Calculated properties

BaSc2SnO6 [P4/mmm] by r²SCAN -> calculated bandgap 0.0 eV
Ca2MgBi2 [Ibam] by HSE06 -> calculated bandgap 1.2 eV
V5Ru [Cmmm], -1.5% biaxial strain in the (100) plane by HSE06 -> calculated bandgap 0.0 eV
AgAlTe2 [I-42d] by HSE06+D3 -> calculated bandgap 2.3 eV [experiment: band gap = 2.3 eV]
CaY [P-3m1] by r²SCAN -> calculated bandgap 0.0 eV
beta-manganese tetraborate by GW (G0W0@r²SCAN) -> calculated bandgap 7.9 eV
wurtzite beryllium telluride [P6_3mc, No. 186] by HSE06 with spin-orbit coupling -> calculated bandgap 2.6 eV [experiment: BeTe (zincblende, F-43m): band gap = 2.7 eV]
Y3Ge5Br [Pmmn] by r²SCAN+rVV10 -> calculated bandgap 0.0 eV